- Cu2HgSnSe3S in Cm, monoclinic: optB88-vdW calculated band gap 0.0 eV
- Li2FeW2O8 in P-1: r2SCAN+rVV10 volume 10 Å³ per atom
- sodium yttrium indium sulfide (NaYIn4S8) in R3m, rhombohedral: r2SCAN+SOC valence spin splitting 6 meV, valence spin splitting coefficient α 0.12 eV Å, conduction spin splitting 0.00 meV
- MgCd5Si6P12 in P1, triclinic: HSEsol calculated band gap with spin-orbit coupling 2.29 eV, density 3.75 g/cm³, energy above competing phases 2 meV/atom
- CoAlCrBSe6 in C2/m: r2SCAN+rVV10 largest atomic moment 2.86 μB, magnetisation 0.00 T, size of the spin polarisation at Fermi level 0.00 %, lead of parallel spins over the best other order -6 meV per magnetic atom
- MnP2O7 in P21/c, monoclinic: r2SCAN+U distance to the next valence band of its spin 0.00 eV
- potassium cerium gallium sulfide (KCeGaS4) in P21/m, monoclinic: r2SCAN+rVV10 distance to the next valence band 0.48 eV
- SrPd2In5 in Immm: DFT-r2SCAN mean Bader basin volume (Sr) 21.4 Å³, mean Bader basin volume (Pd) 24.0 Å³, mean Bader basin volume (In) 23.9 Å³
- HoPd2Si in Pnma: DFT-r2SCAN permittivity at 633 nm (ε1) 3.1, permittivity at 633 nm (ε2) 23
- HfO2 in Pca21, Al on Hf's site next to Ti on Hf's site: DFT-r2SCAN (remark: the host may rearrange around Al_Hf–Ti_Hf(+1)) binding energy (positive if they attract) (Al_Hf(0) + Ti_Hf(+1) → Al_Hf–Ti_Hf(+1)) 0.29 eV
- barium titanium sulfide (BaTi10S16) in P-1, triclinic: DFT-r2SCAN volume 19 Å³ per atom
- Co-Ni-Al compound CoNi6Al in P4/mmm, tetragonal: DFT-r2SCAN interband ε2 (3 eV) 12, interband ε2 (5 eV) 5.0
- Ba3NF3 in P21/m, monoclinic, electron carriers: r2SCAN+SOC Seebeck coefficient at 300 K (doping 1e+18 per cm³) -512 μV/K, Seebeck coefficient at 300 K (doping 1e+19 per cm³) -314 μV/K, Seebeck coefficient at 300 K (doping 1e+20 per cm³) -127 μV/K, Seebeck coefficient at 300 K (doping 1e+21 per cm³) -27 μV/K
- zinc gallium aluminum sulfide (Zn3GaAlS6) in R3m, rhombohedral: r2SCAN+D4 volume 19 Å³ per atom
- potassium thallium indium bromide (KTl2InBr6) in R-3, rhombohedral: r2SCAN+rVV10 shifted to the HSE06 gap onset of direct absorption at 1 per μm 3.88 eV, calculated onset above band gap 0.19 eV, onset of direct absorption at 10 per μm 4.15 eV, direct absorption at 589 nm 0.00 per μm, efficiency of an ideal solar cell 0.5 μm thick by direct absorption 0.1 %
- Zr-Ru-Cu compound Zr6Ru5Cu in Immm, orthorhombic: DFT-r2SCAN resistivity times mean free path along worst axis 27.5 ×10⁻¹⁶ Ω m²
- francium potassium dysprosium chloride (Fr2KDyCl6) in Fm-3m, cubic: r2SCAN+rVV10 electron effective mass 0.41 electron masses
- ZnSnSeO6 in P312: DD-RSH-CAM calculated smallest direct gap 4.530 eV
- Ti-Zn compound Ti3Zn in Pm-3m, cubic: DFT-r2SCAN spin polarisation of the current, negative for the minority spin 0.00 %, lowest plasma frequency of any direction 2.49 eV, highest plasma frequency of any direction 2.49 eV, resistivity times mean free path 18.2 10⁻¹⁶ Ω m², resistivity times mean free path, along the best axis 18.2 10⁻¹⁶ Ω m², resistivity times mean free path, along the worst axis 18.2 10⁻¹⁶ Ω m²
- Zr3N4 in Fd-3m: DFT-r2SCAN volume 14 Å³ per atom; vs experiment: Zr3N4 (I-43d): volume 10.94 Å³/atom (diffraction)
- AgCuCdSiSe4 in I-4, tetragonal, Pm replacing Cd, growth conditions most conducive to defect formation: r2SCAN with HSE06 band edges formation energy with Fermi level at valence band top (charge +1) 0.54 eV, formation energy with Fermi level at valence band top (charge 0) 1.90 eV
- BaGa2Se4 in Cccm: DFT-PBEsol volume 28 Å³ per atom
- bismuth zinc tin oxide (Bi2ZnSnO6) in P21/c, monoclinic: DFT-r2SCAN energy above hull 72 meV/atom, cohesive energy 4.11 eV/atom, density 9.02 g/cm³, formation energy with spin-orbit coupling -1.375 eV/atom
- GaSn3C3N in Pm, monoclinic: DFT-r2SCAN (remark: doubtful) mean electronic relative permittivity 8.511, long-wavelength refractive index (mean over directions) 2.917
- V-Re compound VRe in Pm-3m, cubic: rSCAN volume 14 Å³ per atom
- Li2GeSiSe4 in Pmn21, orthorhombic: DFT-r2SCAN volume 24 Å³ per atom
- CaTiSiO5 in C2/c: DFT-r2SCAN gap slope with pressure 23.7 meV/GPa, calculated gap slope with log volume -3.11 eV, calculated least direct gap slope with log volume -2.26 eV, hydrostatic bulk modulus 132 GPa; vs experiment: bulk modulus 131.4 GPa (titanite A2/a, isothermal, high-pressure A2/a phase, fit to data above 3.6 GPa, K' fixed at 4, high-pressure X-ray diffraction)
- ordered K0.5Na2.5P in Immm, orthorhombic: r2SCAN+rVV10 energy above hull 63 meV/atom, cohesive energy 2.10 eV/atom, density 1.56 g/cm³
- Cs2CaCl4 in I4/mmm: HSEsol volume 35 Å³ per atom
- thallium chromium chloride (Tl2CrCl6) in Fm-3m, cubic: r2SCAN+U+rVV10 formation energy -1.2 eV per atom
- Ti4Ta2Nb5 in P-1, (02-1) surface: DFT-r2SCAN surface energy 2.2 J/m²
- C10H10Cl4N6Zn in Cmc21: DFT-HSE06 calculated least direct gap 4.32 eV, calculated band gap with spin-orbit coupling 4.28 eV